When Mg$_{7}$FeSi$_{4}$O$_{16}$ in P$\bar{1}$ is calculated with r2SCAN+U and HSE06, the high-frequency dielectric constant ε$_{∞}$ is 2.77, the lattice contribution to the static dielectric constant is 4.28, the refractive index is 1.66, the refractive index anisotropy (Δn) is 0.048, the reflectance R (hν < E$_{g}$) is 0.062 and the electronic dipole polarizability is 25.9 Å³ per formula unit. Measurements on Mg1.750Fe0.250SiO4 (alloy, olivine, Pnma) find a refractive index of 1.6726 (single crystal, at 589 nm, middle principal value, natural crystal, Fe includes minor Mn, Abbe crystal refractometer). We ran DFT (r2SCAN) on Ga$_{7}$BN$_{8}$ in Cm and found that its high-frequency dielectric constant ε$_{∞}$ is 5.44, its lowest optical phonon frequency ω$_{opt}$(Γ) is 144 1/cm, its maximum zone-center phonon frequency with LO-TO splitting is 836 1/cm and its mean wavenumber of the polar vibrational modes is 521 1/cm. When BaSrGeS$_{4}$ in P2$_{1}$/m is calculated with hybrid DFT (HSE06), the high-frequency dielectric constant ε$_{∞}$ is 4.51, the refractive index is 2.12, the refractive index anisotropy (Δn) is 0.029, the reflectance R (hν < E$_{g}$) is 0.129 and the electronic dipole polarizability is 23.6 Å³ per formula unit. When MnGe(BO$_{3}$)$_{2}$ in R$\bar{3}$ is calculated with r2SCAN+U and HSE06, the high-frequency dielectric constant ε$_{∞}$ is 3.30, the lattice contribution to the static dielectric constant is 6.08, the refractive index is 1.82, the refractive index anisotropy (Δn) is 0.106, the reflectance R (hν < E$_{g}$) is 0.084 and the electronic dipole polarizability is 9.53 Å³ per formula unit. We ran hybrid DFT (HSE06) on YScCr$_{2}$O$_{6}$ in R3 and found that its high-frequency dielectric constant ε$_{∞}$ is 4.59, its refractive index is 2.14, its refractive index anisotropy (Δn) is 0.043, its reflectance R (hν < E$_{g}$) is 0.132 and its electronic dipole polarizability is 14.2 Å³ per formula unit. We ran r2SCAN+U and HSE06 on Sr$_{2}$CoRuO$_{6}$ in C2/m and found that its high-frequency dielectric constant ε$_{∞}$ is 6.79, its lattice contribution to the static dielectric constant is 27.9, its refractive index is 2.61, its refractive index anisotropy (Δn) is 0.371, its reflectance R (hν < E$_{g}$) is 0.198 and its electronic dipole polarizability is 18.8 Å³ per formula unit. When Co(IO3)2 in P21 is calculated with r2SCAN and HSE06, the high-frequency dielectric constant ε$_{∞}$ is 3.82, the lattice contribution to the static dielectric constant is 3.70, the refractive index is 1.96, the refractive index anisotropy (Δn) is 0.188, the reflectance R (hν < E$_{g}$) is 0.104 and the electronic dipole polarizability is 15.3 Å³ per formula unit. When Li$_{2}$BaMnV$_{2}$O$_{8}$ in P$\bar{3}$ is calculated with hybrid DFT (HSE06), the high-frequency dielectric constant ε$_{∞}$ is 3.69, the refractive index is 1.92, the refractive index anisotropy (Δn) is 0.053, the reflectance R (hν < E$_{g}$) is 0.100 and the electronic dipole polarizability is 19.7 Å³ per formula unit. When Ag$_{2}$HgSiTeS$_{3}$ in Cm is calculated with r2SCAN and r2SCAN+rVV10, the high-frequency dielectric constant ε$_{∞}$ is 7.83, the lattice contribution to the static dielectric constant is 7.00, the refractive index is 2.80, the refractive index anisotropy (Δn) is 0.184, the reflectance R (hν < E$_{g}$) is 0.224 and the electronic dipole polarizability is 31.5 Å³ per formula unit. We ran hybrid DFT (HSE06) on BaInTaO5 in C2/c and found that its high-frequency dielectric constant ε$_{∞}$ is 3.84, its refractive index is 1.96, its refractive index anisotropy (Δn) is 0.055, its reflectance R (hν < E$_{g}$) is 0.105 and its electronic dipole polarizability is 14.6 Å³ per formula unit. We ran r2SCAN and r2SCAN+rVV10 on Cs$_{2}$PdSb$_{2}$ in Cmcm and found that its high-frequency dielectric constant ε$_{∞}$ is 7.84, its lattice contribution to the static dielectric constant is 4.27, its refractive index is 2.80, its refractive index anisotropy (Δn) is 0.583, its reflectance R (hν < E$_{g}$) is 0.224 and its electronic dipole polarizability is 31.9 Å³ per formula unit. We ran hybrid DFT (HSE06) on Ru2ZrGe in Fm-3m and found that its high-frequency dielectric constant ε$_{∞}$ is 22.8, its refractive index is 4.77, its refractive index anisotropy (Δn) is 0.000, its reflectance R (hν < E$_{g}$) is 0.427 and its electronic dipole polarizability is 12.8 Å³ per formula unit. We ran r2SCAN and r2SCAN+rVV10 on indium monoselenide in Pnnm and found that its high-frequency dielectric constant ε$_{∞}$ is 10.7, its lattice contribution to the static dielectric constant is 7.63, its refractive index is 3.28, its refractive index anisotropy (Δn) is 0.647, its reflectance R (hν < E$_{g}$) is 0.284 and its electronic dipole polarizability is 9.60 Å³ per formula unit. When InSe (layered, R3m) is measured, the electronic permittivity is 7.34 (in the basal plane, reflectivity). We ran DFT (r2SCAN) on Sr$_{2}$ZrSnO$_{6}$ in Fm$\bar{3}$m (remark: has imaginary modes) and found that its high-frequency dielectric constant ε$_{∞}$ is 3.96, its refractive index is 1.99, its refractive index anisotropy (Δn) is 0.000, its reflectance R (hν < E$_{g}$) is 0.109, its electronic dipole polarizability is 16.4 Å³ per formula unit and its ω$_{LO}$,max is 782 1/cm. We ran r2SCAN and HSE06 on MnCr$_{2}$Se$_{2}$S$_{2}$ in F$\bar{4}$3m and found that its high-frequency dielectric constant ε$_{∞}$ is 8.12, its lattice contribution to the static dielectric constant is 2.59, its refractive index is 2.85, its refractive index anisotropy (Δn) is 0.000, its reflectance R (hν < E$_{g}$) is 0.231 and its electronic dipole polarizability is 23.5 Å³ per formula unit. When CaAl4O7 in C2/c is calculated with DFT (r2SCAN), the high-frequency dielectric constant ε$_{∞}$ is 2.68, the lattice contribution to the static dielectric constant is 5.52, the refractive index is 1.64, the refractive index anisotropy (Δn) is 0.031, the reflectance R (hν < E$_{g}$) is 0.058 and the electronic dipole polarizability is 12.7 Å³ per formula unit. Experimentally, CaAl4O7 (C2/c) has a refractive index of 1.64 (single crystal, approximate, 0.4% Nd) and a size of the birefringence of 0.035 (monoclinic, single crystal, at 589 nm). When CaAgScSe3 in P21/m is calculated with DFT (r2SCAN), the high-frequency dielectric constant ε$_{∞}$ is 7.89, the lattice contribution to the static dielectric constant is 11.9, the refractive index is 2.81, the refractive index anisotropy (Δn) is 0.185, the reflectance R (hν < E$_{g}$) is 0.226 and the electronic dipole polarizability is 23.0 Å³ per formula unit. When dysprosium oxysulfide in P$\bar{3}$m1 is calculated with DFT (r2SCAN), the high-frequency dielectric constant ε$_{∞}$ is 4.78, the lattice contribution to the static dielectric constant is 8.20, the refractive index is 2.19, the refractive index anisotropy (Δn) is 0.009, the reflectance R (hν < E$_{g}$) is 0.138 and the electronic dipole polarizability is 10.9 Å³ per formula unit.